Computed values

Within r²SCAN, FeMnNi (I4mm) (at the lattice parameters of FePdNi) (remark: without LO-TO splitting) is found to have a maximum zone-center phonon frequency (no LO-TO splitting) of 259 1/cm.
Within r²SCAN, NaCl2F (P4/mmm) (remark: without LO-TO splitting) is found to have a maximum zone-center phonon frequency (no LO-TO splitting) of 484 1/cm.
Cd4SSe3 (R-3m) was studied in r²SCAN (remark: without LO-TO splitting), where its maximum zone-center phonon frequency (no LO-TO splitting) equals 238 1/cm.
Au2ZnSiTe4 (I-4) was studied in PET-OMAD-S (machine-learned potential) (remark: without LO-TO splitting), where its maximum zone-center phonon frequency (no LO-TO splitting) equals 323 1/cm.
Ni6CuAgIn4 (I4/mmm) was studied in PET-OMat-S (machine-learned potential) (remark: without LO-TO splitting), where its maximum zone-center phonon frequency (no LO-TO splitting) equals 221 1/cm.
Within r²SCAN, Gd2RuO6 (C2/c) (remark: without LO-TO splitting) is found to have a maximum zone-center phonon frequency (no LO-TO splitting) of 830 1/cm.
Within MACE-MPA-0 (machine-learned potential), TaAgNiCu (I-4m2) (remark: without LO-TO splitting) is found to have a maximum zone-center phonon frequency (no LO-TO splitting) of 196 1/cm.
Al2PSb (R3m) (at a pressure of 4 GPa) was studied in PBEsol (remark: without LO-TO splitting), where its maximum zone-center phonon frequency (no LO-TO splitting) equals 442 1/cm.
CuHg2AlS4 (I-42m) was studied in MACE-MPA-0 (machine-learned potential) (remark: without LO-TO splitting), where its maximum zone-center phonon frequency (no LO-TO splitting) equals 376 1/cm.
Within r2SCAN+rVV10, Ag2SnSiTe4 (Fmm2) (remark: without LO-TO splitting) is found to have a maximum zone-center phonon frequency (no LO-TO splitting) of 354 1/cm.
hexagonal HgO was studied in r2SCAN+rVV10 (remark: without LO-TO splitting), where its maximum zone-center phonon frequency (no LO-TO splitting) equals 586 1/cm.
Ta2Ti4CN2 (C2) was studied in PBEsol (remark: without LO-TO splitting), where its maximum zone-center phonon frequency (no LO-TO splitting) equals 694 1/cm.
Within r²SCAN, In3AlSb2As2 (R3m) (biaxially strained by +1.2% in the (0001) plane) (remark: without LO-TO splitting) is found to have a maximum zone-center phonon frequency (no LO-TO splitting) of 345 1/cm.
NaLa2CsTe4 (P2/m) was studied in B3LYP (remark: without LO-TO splitting), where its maximum zone-center phonon frequency (no LO-TO splitting) equals 143 1/cm.
LiY2Ag (P4/mmm) was studied in HSE06 (remark: without LO-TO splitting), where its maximum zone-center phonon frequency (no LO-TO splitting) equals 340 1/cm.
Within SevenNet-0 (machine-learned potential), K3Rb3H4F2 (C2) (remark: without LO-TO splitting) is found to have a maximum zone-center phonon frequency (no LO-TO splitting) of 622 1/cm.
RuNiPt2 (Fm-3m) was studied in PET-OMat-S (machine-learned potential) (remark: without LO-TO splitting), where its maximum zone-center phonon frequency (no LO-TO splitting) equals 175 1/cm.
Within rVV10, Nb2AlC MAX phase (remark: without LO-TO splitting) is found to have a maximum zone-center phonon frequency (no LO-TO splitting) of 612 1/cm.
Within HSE12s, ZrIr2Pd (P4/mmm) (at the lattice parameters of ZrIr2Ni) (remark: without LO-TO splitting) is found to have a maximum zone-center phonon frequency (no LO-TO splitting) of 250 1/cm.
Nb2AlN (R-3m) was studied in HSE06 (remark: without LO-TO splitting), where its maximum zone-center phonon frequency (no LO-TO splitting) equals 599 1/cm.
Within PET-MAD-S 1.6 (machine-learned potential), Nb3Au (Pm-3n) (-0.5% biaxial strain in the (110) plane) (remark: without LO-TO splitting) is found to have a maximum zone-center phonon frequency (no LO-TO splitting) of 271 1/cm.
Within EAM (force field), FePt8 (I4/mmm) (remark: without LO-TO splitting) is found to have a maximum zone-center phonon frequency (no LO-TO splitting) of 192 1/cm.
Within vdW-DF2, Xe (Pm-3n) (remark: without LO-TO splitting) is found to have a maximum zone-center phonon frequency (no LO-TO splitting) of 68 1/cm.
Within BEEF-vdW, tetragonal NdVO4 (remark: without LO-TO splitting) is found to have a maximum zone-center phonon frequency (no LO-TO splitting) of 851 1/cm. Measurements on it find a highest zone-centre phonon of 871 cm⁻¹ (Raman).
Within SevenNet-l3i5 (machine-learned potential), Ta4CN (I-4m2) (remark: without LO-TO splitting) is found to have a maximum zone-center phonon frequency (no LO-TO splitting) of 653 1/cm.
Within AM05, Sr2AuCu (Fm-3m) (remark: without LO-TO splitting) is found to have a maximum zone-center phonon frequency (no LO-TO splitting) of 133 1/cm.
TiNbWN3 (Cm) was studied in PBEsol (remark: without LO-TO splitting), where its maximum zone-center phonon frequency (no LO-TO splitting) equals 643 1/cm.
Within PBEsol, Y2GeO5 (Cmc2_1) (biaxially strained by +2% in the (001) plane) (remark: without LO-TO splitting) is found to have a maximum zone-center phonon frequency (no LO-TO splitting) of 788 1/cm.
Hg7S3SeTe3 (R3m) was studied in PBEsol (remark: without LO-TO splitting), where its maximum zone-center phonon frequency (no LO-TO splitting) equals 263 1/cm.
Within r²SCAN, Ta3Sb (Pm-3n) (remark: without LO-TO splitting) is found to have a maximum zone-center phonon frequency (no LO-TO splitting) of 217 1/cm.
Ta4Cr3 (P6/mmm) (+1.2% uniaxial strain along [0001]) was studied in HSE06 (remark: without LO-TO splitting), where its maximum zone-center phonon frequency (no LO-TO splitting) equals 311 1/cm.
Li2CdTiO4 (I-42m) was studied in r2SCANh (remark: without LO-TO splitting), where its maximum zone-center phonon frequency (no LO-TO splitting) equals 754 1/cm.